Task: estimate the r2SCAN+SOC result for BiKCs₂F₆ (Fm3̄m, no. 225).
Answer: SOC-induced valence-band spin splitting 0.00 meV, coefficient α of the SOC-induced valence-band spin splitting 0.00 eV Å, spin splitting of the conduction band 0.00 meV and linear spin-splitting coefficient of the conduction band 0.00 eV Å

Q: What does r2SCAN+rVV10 give for SnPtSe₄ (C2/m, no. 12) (at a temperature of 600 K)?
A: The a-axis lattice thermal conductivity is 1.3 W/m-K, the lattice contribution to the b-axis thermal conductivity is 12 W/m-K and the lattice part of the thermal conductivity along c is 10 W/m-K.

Task: estimate the r2SCAN result for a (100)-oriented MoSc₂O₆ surface (P4₂/mnm, no. 136) (top layer O, then 2 O).
Answer: half the trace of the surface stress tensor (tensile positive) 0.1 N/m

Task: estimate the WC result for Ba2BiNbO6 (C2/m).
Answer: formation enthalpy -2.7 eV atom⁻¹

Task: estimate the r2SCAN+rVV10 result for C₈H₁₂N₆NiO₂S₂ (P2₁/c, no. 14).
Answer: dNN(C–H) 1.09 Å, dNN(C–N) 1.17 Å, dNN(O–S) 1.53 Å and dNN(Ni–N) 2.03 Å

Task: estimate the r2SCAN result for Hg₃PO₄Cl (P2₁3, no. 198).
Answer: main component Vzz of the EFG tensor at P -2.39 ×10²¹ V/m², ηQ(P) 0.00, main component Vzz of the EFG tensor at Cl -2.43 ×10²¹ V/m², ηQ(Cl) 0.00, unsigned quadrupole coupling constant (QCC) of Cl 4.80 MHz and highest nuclear quadrupole resonance frequency of chlorine 2.40 MHz

Task: estimate the r2SCAN+SOC result for KAlO2 (Pbca).
Answer: r2SCAN gap with SOC 4.92 eV

Q: What does MACE-MPA-0 (machine-learned potential) give for ScTaO4 (I41/a) (at 20 GPa)?
A: The mean atomic volume is 10 Å3/atom.

Q: What does r2SCAN give for Os₂Nb₂La (I4/mmm, no. 139)?
A: The main component Vzz of the EFG tensor at La is 9.03 ×10²¹ V/m², the ηQ(La) is 0.00, the unsigned quadrupole coupling constant (QCC) of La is 45.0 MHz, the highest nuclear quadrupole resonance frequency of lanthanum is 9.63 MHz, the main component Vzz of the EFG tensor at Nb is 10.5 ×10²¹ V/m² and the ηQ(Nb) is 0.00.

Q: What does r2SCAN give for CaCu4Si3 (P4/mmm)?
A: The signed spin polarisation of the current (majority +, minority −) is 0.00 %, the smallest principal plasma frequency is 5.29 eV, the intraband plasma frequency maximised over crystal directions is 6.29 eV, the ρλ product is 11.1 10⁻¹⁶ Ω m², the ρλ figure of merit along the optimum axis is 10.3 10⁻¹⁶ Ω m² and the resistivity–mean free path product along the least favorable axis is 13.4 10⁻¹⁶ Ω m².

Task: estimate the r2SCAN result for Ga₄InAg₃La₂ (P4̄m2, no. 115).
Answer: In 5s electron count per atom (filled states) 1.0, normalized first moment of the occupied In 5s projected density of states about EF -6.24 eV, In 5p electron count per atom (filled states) 2.1, normalized first moment of the occupied In 5p projected density of states about EF -3.38 eV, Ga 4s electron count per atom (filled states) 1.2 and normalized first moment of the occupied Ga 4s projected density of states about EF -6.38 eV

Q: What does r2SCAN give for Y₃CO (C2/m, no. 12)?
A: The formation energy with respect to competing phases is 21 meV/atom, the crystal binding energy relative to isolated atoms is 6.11 eV atom⁻¹ and the N(EF) is 0.39 per eV per atom.

Q: What does r2SCAN+rVV10 give for orthorhombic Co₂Si(100) covered by cubic TaC(100)?
A: The work of separation (WoS) is 4.40 J/m^2, the shortest nearest-neighbor distance across the interface is 1.83 Å and the ΔΦ (film relative to the substrate) is -0.427 eV.

Q: What does r2SCAN+SOC give for negative charge carriers (e⁻) in NaBC₆H₃F₅ (P2₁, no. 4)?
A: The Seebeck coefficient at 600 K and a carrier concentration of 1e+18 cm⁻³ is -537 μV/K, the Seebeck coefficient at 600 K and a carrier concentration of 1e+19 cm⁻³ is -340 μV/K and the Seebeck coefficient at 600 K and a carrier concentration of 1e+20 cm⁻³ is -156 μV/K.

Task: estimate the r2SCAN result for HfSiS (P4/nmm, no. 129).
Answer: calculated band gap Eg 0.0 eV
Experiment gives it a band gap of 0 eV (PbFCl-type tetragonal, metallic, no gap).

Task: estimate the r2SCAN result for La5MgRe3O16 (P-1).
Answer: main component Vzz of the EFG tensor at Mg 0.80 ×10²¹ V/m², ηQ(Mg) 0.46, unsigned quadrupole coupling constant (QCC) of Mg 3.86 MHz and highest nuclear quadrupole resonance frequency of magnesium 1.12 MHz